Calculations on Ca3AuSb (P21/m) with r2SCAN+rVV10 yield a volume of 29.1 Å3/atom.

Calculations on hexagonal zirconium monophosphide (P6_3/mmc) with DFT (r2SCAN) yield a volume of 18.7 Å3/atom. In the lab, ZrP (Fm-3m) shows a volume of 18.30 Å³/atom (diffraction).

Calculations on Ca2Pt2In (C2/c) (+1.5% (100) biaxial strain) with hybrid DFT (HSE06) yield a volume of 23.2 Å3/atom.

Calculations on SrCaSnPbTe4 (P2/m) (+1% uniaxial strain along [010]) with DFT-PBEsol yield a volume of 33.5 Å3/atom.